Crystal, Space group, System, Method, Remark, Result, experiment
Ge3Pt2, P63/mmc, in the Pt2Si3 lattice, PBEsol, -, density of states within about 0.2 eV of the Fermi level 0.319 states/eV per atom, -
CrRh2, P63/mmc, under biaxial strain of +2% in the (11-20) plane, HSE06, -, "density of states within about 0.2 eV of the Fermi level 0.565 states/eV per atom; energy relative to the unstrained cell 17.55 meV/atom; mean in-plane stress, positive in tension 10.49 GPa", -
ferrous sulfide (FeS), P-6m2, 3 GPa, LDA, not the ground state, density of states within about 0.2 eV of the Fermi level 1.041 states/eV per atom; mean Fermi velocity 2.311 10⁵ m/s; spin polarisation near the Fermi level -48.21 %; largest spin moment on one atom 1.611 μB; magnetocrystalline anisotropy (positive for an easy axis) 0.385 meV/atom; magnetocrystalline anisotropy per volume (positive for an easy axis) 5.196 MJ/m³, "FeS (NiAs type, P63/mmc) at ambient pressure: magnetic anisotropy constant 0.01 MJ/m³; FeS (P-62c) at ambient pressure: ordered moment 3.21 μB (for Fe)"
bcc antimony, -, 2 GPa, GW (G₀W₀@PBE), -, density of states within about 0.2 eV of the Fermi level 0.589 states/eV per atom; mean Fermi velocity 14.96 10⁵ m/s, -
Cu5Ni (010) surface, Amm2, 3.8 Å thick film, PBEsol, -, density of states within about 0.2 eV of the Fermi level 0.496 states/eV per atom; spin polarisation near the Fermi level -20.88 %; largest spin moment on one atom 0.498 μB, -
MoZr, P4/nmm, -, HSE06, -, density of states within about 0.2 eV of the Fermi level 0.810 states/eV per atom, -
CuRhScZr, F-43m, under biaxial strain of +0.75% in the (001) plane, r²SCAN, -, "density of states within about 0.2 eV of the Fermi level 0.696 states/eV per atom; mean Fermi velocity 4.226 10⁵ m/s; energy relative to the unstrained cell 0.986 meV/atom; mean in-plane stress, positive in tension 1.187 GPa", -
Ag2In3Y2, C2/m, -, LDA, -, density of states within about 0.2 eV of the Fermi level 0.491 states/eV per atom, -